Calculated properties

compound & symmetry & system & measured & theory & remark & result \\
\hline
Sr$_2$PbMnO$_6$ & P2$_1$/c & - & - & r2SCAN+U & - & opposite-spin valence band edge below the VBM 0.03 eV; energy separation between the spin-up and spin-down conduction band minima 0.75 eV \\
Sr4RhPt & C2/c & - & - & r2SCAN & - & closest atom–atom distance 3.036 angstrom \\
MgCd2HgSe4 & I-42m & -1.2% biaxial strain in the (001) plane & - & HSE06 & without LO-TO splitting & highest Γ-point phonon frequency 285 1/cm \\
Pt$_5$Cu$_2$In & Pbam & - & - & r2SCAN & - & reflectance at 450 nm 61 %; reflectance at 550 nm 67 %; reflectance at 633 nm 69 %; reflectance at 650 nm 69 % \\
alpha-Ta2C & P-3m1 & neutral Ta vacancy, Ta-rich & - & r2SCAN & - & E$_f$ (unrelaxed) 5.90 eV; net magnetic moment change Δμ 0.0 μ_B \\
Sr$_3$Fe$_2$O$_5$ & Immm & - & - & r2SCAN & - & calculated density 5.22 g/cm^3; ΔE vs. competing phases 50 meV atom⁻¹; atomization energy per atom 5.29 eV per atom \\
Ca2IrZn3Ge4 & P-4m2 & - & - & r2SCAN & - & Zn–Ge nearest-neighbor distance 2.45 angstrom; Ir–Ge nearest-neighbor distance 2.52 angstrom; Ca–Ge nearest-neighbor distance 3.19 angstrom \\
inverse perovskite Tb$_3$InN & - & - & - & r2SCAN & - & absorption cross section per unit volume of a small sphere in water from 400 to 700 nm 15 μm²/μm³; absorption cross section per unit volume of a small sphere in water from 700 to 1350 nm 2.0 μm²/μm³ \\
vacancy-ordered double perovskite Cs$_2$TeI$_6$ & - & - & - & r2SCAN + SOC & The undoped crystal's own electrons and holes change the coefficient by 10 μV/K or more up to 10¹⁸ per cm³ at 900 K, and the second set's often at heavier doping and lower temperature too. Those values hang on the gap, and on giving electrons and holes the same relaxation time. r2SCAN usually makes a gap too narrow. HSE06 gives these bands a gap of 1.58 eV & ratio of electrical conductivity to relaxation time at 900 K without doping 0.0086 ×10¹⁸ per Ω m s \\
GeWO$_4$ & P2$_1$3 & temperature: 600, bands: hse06, carriers: holes, doping: 19 & - & AMSET without the carriers' screening of phonons (r2SCAN's bands fitted to HSE06's, with spin-orbit coupling) & - & p-type Seebeck coefficient S (10¹⁹ cm⁻³, 600 K, AMSET) 578 μV K⁻¹; peak thermoelectric power factor (PF) for holes calculated with AMSET at 600 K 1.3 μW/(cm K²); maximum p-type power factor along the best axis at 600 K from AMSET 1.3 μW/(cm K²); AMSET peak σS² along the most favorable axis divided by σS² along the least favorable axis at equal p-type doping and 600 K 1.0; dimensionless figure of merit at 600 K, optimized over hole concentration, for an assumed phonon thermal conductivity 0.07 \\
CdSnAsP & P1 & - & - & PET-OMat-S (machine-learned potential) & - & bulk modulus B 48 GPa \\
C9H7NO4Zn & C2/c & - & - & r2SCAN+rVV10 shifted to the HSE06 gap & - & direct-transition absorption onset at α = 1 × 10⁴ cm⁻¹ 4.76 eV; computed E$_{onset}$ − E$_g$ 0.07 eV; direct-transition absorption onset at α = 10 × 10⁴ cm⁻¹ 4.80 eV; direct absorption coefficient at 589 nm 0.00 per μm; theoretical maximum power conversion efficiency of a 0.5 μm thick solar cell from direct absorption 0.0 % \\
CSe$_2$ & Pa$\bar{3}$ & - & - & DD-r2SCANH & - & computed direct band gap 4.940 eV \\
VPd$_6$Au$_5$ & Cmmm & - & - & r2SCAN & - & density of states at the Fermi energy 0.46 per eV per atom \\
Ca9Sn3N2 & P-3m1 & - & - & r2SCAN & - & one-dimensional rms displacement of Ca atoms at 298 K 0.108 angstrom; one-dimensional rms displacement of Sn atoms at 298 K 0.101 angstrom; one-dimensional rms displacement of N atoms at 298 K 0.086 angstrom \\
SmCo2RuB2 & #65 & - & - & r2SCAN & 4f moments left out & magnetization M 0.00 μ_B/atom \\
TiAl3-type TaPd$_3$ & - & - & a = 3.89 Å (TiAl3 type (DO22)) & r2SCAN+D3 & - & unit cell dimension a 3.875 angstrom; c 7.967 angstrom \\
C12H8N2NaO8P & P-1 & - & - & r2SCAN+rVV10 & - & m$_{dh}$* 19 m₀; hole effective density of states (Nv) at 300 K 2e+21 per cm³; valence-band separation E$_{v1}$ − E$_{v2}$ 0.00 eV \\
Mg$_3$NiSc$_4$ & Im$\bar{3}$m & - & - & PET-OMAD-S (machine-learned potential) & - & arithmetic mean of the Voigt and Reuss shear moduli 32.98 GPa; modulus of elasticity (Hill average) 83.68 GPa; highest Γ-point phonon frequency of the simulation cell 307.6 1/cm; Poisson's ratio (Voigt–Reuss–Hill average) 0.269; longitudinal sound speed in the polycrystalline material 5.706 km/s; transverse acoustic velocity v$_T$ in polycrystalline form 3.209 km/s \\
SrCaPCl & P3m1 & - & - & r2SCAN+rVV10 & - & hole effective mass m$_h$* in the (001) plane 3.4 m₀ \\
U3Si2C2 & I4/mmm & - & - & r2SCAN & - & calculated density 11.07 g/cm^3; ΔE vs. competing phases -58 meV atom⁻¹; atomization energy per atom 6.25 eV per atom; total density of states (TDOS) at E$_F$ 0.55 per eV per atom \\
Ag$_6$In & R$\bar{3}$ & - & - & r2SCAN & - & reflectance at 450 nm 63 %; reflectance at 550 nm 85 %; reflectance at 633 nm 89 %; reflectance at 650 nm 90 % \\
BaCuMgTe3 & Cmcm & - & - & r2SCAN+rVV10 & - & average Bader volume per Ba atom 27.4 Å³; average Bader volume per Cu atom 15.3 Å³; average Bader volume per Mg atom 6.8 Å³; average Bader volume per Te atom 41.3 Å³ \\
WO3 & P-421m & +4.5% shear strain between [110] and [001] & - & PBEsol & doubtful & directional harmonic mean hole mass ⟨1/m$_h$*⟩⁻¹ 1.670 m₀ \\
RuSbAs & Pmn21 & (011) surface, ending in half a plane of Sb over Sb and Ru, from the bulk band edges & - & HSE06 & - & surface EA 4.36 eV \\
BaNiO3 (barium nickelate) & P6_3mc & +3% [11-20] uniaxial strain & - & r2SCAN & doubtful & energy difference ΔE with respect to the unstrained lattice 4.915 meV atom⁻¹; applied uniaxial stress (σ > 0 for tension) 3.847 GPa \\
Ag$_5$Al$_4$ & Immm & +2.4% biaxial strain in the (010) plane & - & WC & - & density of states N(E) averaged over approximately E$_F$ ± 0.2 eV 0.352 states/eV per atom \\
KIn(SeO$_3$)$_2$ & Pnma & at 300 K & - & r2SCAN & - & a-axis κ$_{ph}$ within one 100 nm crystallite 1.0 W/(m·K); intragrain lattice thermal conductivity along b for a grain size of 100 nm 2.2 W/(m·K); intragranular κ$_{lat}$ along the c axis (grain size 100 nm) 0.97 W/(m·K) \\
Sr$_4$SiGeO$_8$ & F222 & +0.75% shear strain between [100] and [001] & - & PET-OMat-S (machine-learned potential) & - & lowest optical phonon frequency at Γ (imaginary shown as negative) 73.76 1/cm \\
HgTe & P4$_2$/mnm & +1.5% biaxial strain in the (001) plane & HgTe (zinc blende, F-43m): highest zone-centre phonon = 116 cm⁻¹ (film, 1.5 K, resonant Raman scattering) & optPBE-vdW & without LO-TO splitting & highest Γ-point phonon frequency 121 1/cm \\
Sr3SiO & Pnma & - & - & r2SCAN+rVV10 & - & calculated density 4.02 g/cm^3; ΔE vs. competing phases -24 meV atom⁻¹; atomization energy per atom 4.23 eV per atom \\
Sr$_2$OsO$_5$ & Pnma & - & - & r2SCAN & - & elastic tensor component C$_{11}$ 144 GPa; elastic tensor component C$_{12}$ 63.2 GPa; elastic tensor component C$_{13}$ 49.5 GPa; elastic tensor component C$_{22}$ 210 GPa; elastic tensor component C$_{23}$ 73.5 GPa; elastic tensor component C$_{33}$ 193 GPa \\